Simulation summary

LaNiAgGe2 [I-4m2] was studied in r2SCAN meta-GGA, where its modulus of elasticity in shear equals 48.0 GPa, its Young's modulus (Y) equals 124 GPa, its Poisson's coefficient ν equals 0.30, its ρ_calc equals 7.84 g/cm3, its bulk modulus under hydrostatic loading equals 102 GPa and its Ranganathan–Ostoja-Starzewski anisotropy index equals 0.14.
Within r2SCAN meta-GGA, PtRh3La2 [R-3m] is found to have a modulus of elasticity in shear of 49.2 GPa, a Young's modulus (Y) of 133 GPa, a Poisson's coefficient ν of 0.35, a ρ_calc of 11.4 g/cm3, a bulk modulus under hydrostatic loading of 149 GPa and a Ranganathan–Ostoja-Starzewski anisotropy index of 0.58.
In11PtLa3 [P4/mmm] was studied in r2SCAN meta-GGA, where its modulus of elasticity in shear equals 33.2 GPa, its Young's modulus (Y) equals 84.4 GPa, its Poisson's coefficient ν equals 0.27, its ρ_calc equals 8.01 g/cm3, its bulk modulus under hydrostatic loading equals 61.8 GPa and its Ranganathan–Ostoja-Starzewski anisotropy index equals 0.01.
Within r2SCAN meta-GGA, Pb2Zr3C2 [P-3m1] is found to have a modulus of elasticity in shear of 59 GPa and a Young's modulus (Y) of 145 GPa.
VNbP [Pnma] was studied in r2SCAN meta-GGA, where its modulus of elasticity in shear equals 120 GPa, its Young's modulus (Y) equals 305 GPa, its Poisson's coefficient ν equals 0.28, its ρ_calc equals 6.94 g/cm3, its bulk modulus under hydrostatic loading equals 226 GPa and its Ranganathan–Ostoja-Starzewski anisotropy index equals 0.35.
Within r2SCAN meta-GGA, cobalt pentlandite (Co9S8) is found to have a modulus of elasticity in shear of 72.1 GPa, a Young's modulus (Y) of 179 GPa, a Poisson's coefficient ν of 0.24, a ρ_calc of 5.68 g/cm3, a bulk modulus under hydrostatic loading of 116 GPa and a Ranganathan–Ostoja-Starzewski anisotropy index of 0.03. In the lab, it shows a density of 5.22 g/cm³ (cobalt pentlandite, from X-ray cell, natural mineral).
Within r2SCAN meta-GGA, Al3PtTi2 [Cmmm] is found to have a modulus of elasticity in shear of 83 GPa and a Young's modulus (Y) of 209 GPa.
Within r2SCAN meta-GGA, MnPt5Au2 [I4/mmm] is found to have a modulus of elasticity in shear of 60.0 GPa, a Young's modulus (Y) of 164 GPa, a Poisson's coefficient ν of 0.37, a ρ_calc of 18.8 g/cm3, a bulk modulus under hydrostatic loading of 212 GPa and a Ranganathan–Ostoja-Starzewski anisotropy index of 0.30.
ZnRh3Sc2 [P-3m1] was studied in r2SCAN meta-GGA, where its modulus of elasticity in shear equals 67.2 GPa, its Young's modulus (Y) equals 177 GPa, its Poisson's coefficient ν equals 0.32, its ρ_calc equals 8.40 g/cm3, its bulk modulus under hydrostatic loading equals 161 GPa and its Ranganathan–Ostoja-Starzewski anisotropy index equals 0.02.
Within r2SCAN meta-GGA, ScPd4Ag [C2/m] is found to have a modulus of elasticity in shear of 50.6 GPa, a Young's modulus (Y) of 136 GPa, a Poisson's coefficient ν of 0.35, a ρ_calc of 10.1 g/cm3, a bulk modulus under hydrostatic loading of 150 GPa and a Ranganathan–Ostoja-Starzewski anisotropy index of 1.1.
Within r2SCAN meta-GGA, Zn2SrO3 [Imm2] is found to have a modulus of elasticity in shear of 42 GPa and a Young's modulus (Y) of 112 GPa.
Within r2SCAN meta-GGA, Sr2NiPtAl4 [Amm2] is found to have a modulus of elasticity in shear of 39.7 GPa, a Young's modulus (Y) of 98.2 GPa, a Poisson's coefficient ν of 0.24, a ρ_calc of 5.15 g/cm3, a bulk modulus under hydrostatic loading of 59.9 GPa and a Ranganathan–Ostoja-Starzewski anisotropy index of 0.69.
Within r2SCAN meta-GGA, Ag3SeO4F [P-43m] is found to have a modulus of elasticity in shear of 5.5 GPa, a Young's modulus (Y) of 16.1 GPa, a Poisson's coefficient ν of 0.46, a ρ_calc of 6.08 g/cm3, a bulk modulus under hydrostatic loading of 71.4 GPa and a Ranganathan–Ostoja-Starzewski anisotropy index of 1.0.
Al2PtPdTi2 [P-6m2] was studied in r2SCAN meta-GGA, where its modulus of elasticity in shear equals 56.9 GPa, its Young's modulus (Y) equals 152 GPa, its Poisson's coefficient ν equals 0.34, its ρ_calc equals 8.15 g/cm3, its bulk modulus under hydrostatic loading equals 154 GPa and its Ranganathan–Ostoja-Starzewski anisotropy index equals 0.90.
Within r²SCAN+rVV10, titanium trisulfide (TiS3) [P2_1/m] (no spin) is found to have a modulus of elasticity in shear of 27.5 GPa and a Young's modulus (Y) of 68.3 GPa.
Within DFT (PBEsol), rutile HfO2 [P42/mnm] is found to have a modulus of elasticity in shear of 103 GPa and a Young's modulus (Y) of 268 GPa. When HfO2 (P21/c) is measured, the shear modulus is 109.2 GPa (powder, sonic resonance at room temperature). When HfO2 (monoclinic, P21/c) is measured, the Young's modulus is 240 GPa (298 K).